DFT results

Q: What does r2SCAN with HSE06 band edges give for Cu_Zr in tetragonal O2Zr (P42/nmc) (Δμ at the growth limit of lowest defect ΔHf)?
A: The defect formation energy E^f for a mid-gap Fermi level is 1.27 eV.

Task: estimate the r2SCAN+rVV10 result for Cs2BaPaSe4 (P2/m).
Answer: absolute local spin moment on Pa including SOC 0.90 μB

Task: estimate the r2SCAN+rVV10 result for monoclinic Br2FrH (C2/c).
Answer: energy separation ΔE to the next valence band 0.00 eV

Q: What does r2SCAN+rVV10 with HSE06 band edges give for V_Se in monoclinic Ag2CdGeSe3Te (Cm) (4b site (0.36, 0.27, 0.25), under growth conditions most favorable to the defect)?
A: The defect formation energy of the 0 charge state for EF at the valence band edge is 1.55 eV.

Task: estimate the HISS+SOC result for rhombohedral CaO8Se2Tl2 (R-3m).
Answer: calculated band gap Eg 5.59 eV

Q: What does r2SCAN+rVV10 give for rhombohedral As4Mg4Th (R-3m)?
A: The K0 is 67 GPa.

Q: What does DFT-r2SCAN give for trigonal Ba3Ga2O8Sn (P-3m1)?
A: The energy above the convex hull is 66 meV/atom, the cohesive energy (E_coh) is 5.17 eV/atom, the ρ_calc is 6.13 g cm⁻³ and the formation enthalpy with spin-orbit coupling is -2.471 eV/atom.

Q: What does r2SCAN+SOC give for holes in the valence band of monoclinic AlCs3Ge2O7 (C2/c) (remark: The holes are so heavy that they may hop rather than move in bands, which the calculation assumes)?
A: The Seebeck coefficient α for a doping density of 1e+18/cm³ at 900 K is 851 uV/K, the Seebeck coefficient α for a doping density of 1e+19/cm³ at 900 K is 653 uV/K, the Seebeck coefficient α for a doping density of 1e+20/cm³ at 900 K is 455 uV/K and the Seebeck coefficient α for a doping density of 1e+21/cm³ at 900 K is 256 uV/K.

Task: estimate the DFT-r2SCAN result for tetragonal Mg3Sr4 (I4/mmm).
Answer: C11 29.1 GPa, C12 9.5 GPa, C13 13.7 GPa, C33 27.2 GPa, C44 13.8 GPa and C66 14.6 GPa

Task: estimate the DFT-r2SCAN result for Pt2Cu3Ga8 (Cmmm).
Answer: total DOS at the Fermi energy calculated with SOC 0.30 per eV per atom

Task: estimate the r2SCAN+rVV10 result for the (100) facet of antiperovskite AsCr3N (slab thickness = 10.5 Å) (remark: doubtful: the cells may be in different spin or electronic states, so their differences needn't come from the stated change).
Answer: surface energy σ 1.12 J m-2

Task: estimate the r2SCAN+SOC result for cubic AlFeGaNi (F-43m).
Answer: m_orb(Ni) for M ∥ c 0.000 μB and nickel orbital moment m_orb for S ∥ a 0.004 μB

Q: What does DFT-r2SCAN give for Ga2Al5 (P-3m1)?
A: The K0 is 84 GPa.

Task: estimate the r2SCAN+rVV10 result for tetragonal AgBaFTe (P4/nmm).
Answer: shear elastic modulus 18.4 GPa, Young's modulus E 49.1 GPa, ν 0.33, ρ_calc 6.65 g cm⁻³, bulk modulus −V(∂P/∂V) 47.4 GPa and universal elastic anisotropy index 0.90

Q: What does r2SCAN+rVV10 give for orthorhombic AlBr6Tl3 (Cmc21)?
A: The EFG tensor eigenvalue Vzz for Al is 0.66 ×10²¹ V/m², the quadrupole asymmetry parameter for aluminum is 0.67, the unsigned quadrupole coupling constant (QCC) of Al is 2.32 MHz and the highest Al NQR frequency is 0.649 MHz.

Q: What does DFT-r2SCAN give for tetragonal BaCuO5Pr2 (P4/mbm)?
A: The conduction-band effective mass parallel to the ab plane is 10 m₀ and the me*[001] is 7.3 m₀.

Q: What does HSE06+SOC give for a ZnSe0.875Te0.125/Ge heterostructure, strained to Ge (110) (remark: this method failed a lab check: barrier for electrons)?
A: The Ec(second layer) - Ec(first layer) is -0.088 eV.

Task: estimate the r2SCAN+U shifted to the HSE06 gap result for monoclinic FeLi4MnO6 (C2).
Answer: calculated blueshift of the absorption onset from the bandgap 0.22 eV, photon energy at which the direct absorption coefficient reaches 10 μm⁻¹ 2.02 eV and ideal PCE at 0.5 μm absorber thickness (direct transitions only) 12.2 %

Q: What does DFT-r2SCAN give for Zr3NbV8 (R3m)?
A: The fractional change in magnetic moment per fractional change in volume is 6.39 and the bulk modulus −V(∂P/∂V) is 108 GPa.

Q: What does DFT-HSE06 give for orthorhombic Co2GeZr (Immm)?
A: The net magnetic moment μ is 0.52 μB/atom.

Q: What does rev-vdW-DF2 give for tetragonal MoPt2 (I4/mmm)?
A: The V/N is 15.6 A^3/atom.
As measured, MoPt2 (Immm) has a volume of 14.77 Å³/atom (diffraction).

Task: estimate the DFT-r2SCAN result for rhombohedral K2O12RuTe3 (R-3m).
Answer: V/N 14.3 A^3/atom

Task: estimate the LDA (VWN) result for YBrCl2 (P1).
Answer: calculated band gap Eg 4.05 eV

Task: estimate the DFT-r2SCAN result for monoclinic Ag2Ge4Sr3 (C2/m).
Answer: ρ × λ (worst axis) 62.7 ×10⁻¹⁶ Ω m²

Task: estimate the HSE06+SOC result for In0.25Al0.75As/In0.75Al0.25P on InP(001).
Answer: Ec(second layer) - Ec(first layer) -0.181 eV, Ev(first layer) - Ev(second layer) 0.187 eV, calculated Eg(first layer) 1.753 eV and calculated Eg(second layer) 1.759 eV

Task: estimate the r2SCAN+rVV10 with HSE06 band edges result for Ca_Cs in monoclinic CsOH·3H2O (P21/c).
Answer: zero-phonon line (ZPL) for hole capture at q = 0 5.71 eV, Franck-Condon shift dFC for capture of a hole by a center of charge 0 0.78 eV, mean phonon energy ħω for hole capture at q = 0 119 meV, classical barrier for nonradiative hole capture in charge state 0 7.79 eV, peak emission energy Eem for hole capture at charge 0 (if radiative) 4.93 eV and PL FWHM (300 K, hole capture, initial charge 0) 0.73 eV

Q: What does DFT-r2SCAN give for tetragonal CoIrNb2Ni8 (P-4m2) (SL with (m, n) = (1, 1))?
A: The V/N is 11.9 A^3/atom.

Q: What does r2SCAN+rVV10 give for NiFeSe2 (P-4m2)?
A: The Ni 3d PDOS at EF (states/eV/Ni atom) is 1.30, the Fe 3d PDOS at EF (states/eV/Fe atom) is 0.46 and the Se 4p PDOS at EF (states/eV/Se atom) is 0.47.

Task: estimate the DD-RSH-CAM result for As on Nb's site in ferroelectric LiNbO3 (R3c).
Answer: E(4+/2+) - E_VBM 2.19 eV, E_CBM - E(4+/2+) 4.02 eV, E(2+/0) - E_VBM 2.20 eV, E_CBM - E(2+/0) 4.00 eV, E(0/2-) - E_VBM 4.45 eV and E_CBM - E(0/2-) 1.76 eV

Q: What does DFT-r2SCAN give for orthorhombic AlBaCu (Pnma)?
A: The EFG tensor eigenvalue Vzz for Ba is 6.89 ×10²¹ V/m², the quadrupole asymmetry parameter for barium is 0.32, the unsigned quadrupole coupling constant (QCC) of Ba is 39.3 MHz, the highest Ba NQR frequency is 20.0 MHz, the EFG tensor eigenvalue Vzz for Cu is 5.17 ×10²¹ V/m² and the quadrupole asymmetry parameter for copper is 0.54.

Task: estimate the DFT-r2SCAN result for cubic CoRuVZn (F-43m).
Answer: 3d-projected electron count per Zn site in the occupied bands 9.9 and occupied Zn 3d band centre relative to EF -7.21 eV

Task: estimate the MACE-MPA-0 (machine-learned potential) result for tetragonal Ni3PtSi2 (P4mm).
Answer: lowest optical phonon frequency at Γ (imaginary shown as negative) 86.96 cm⁻¹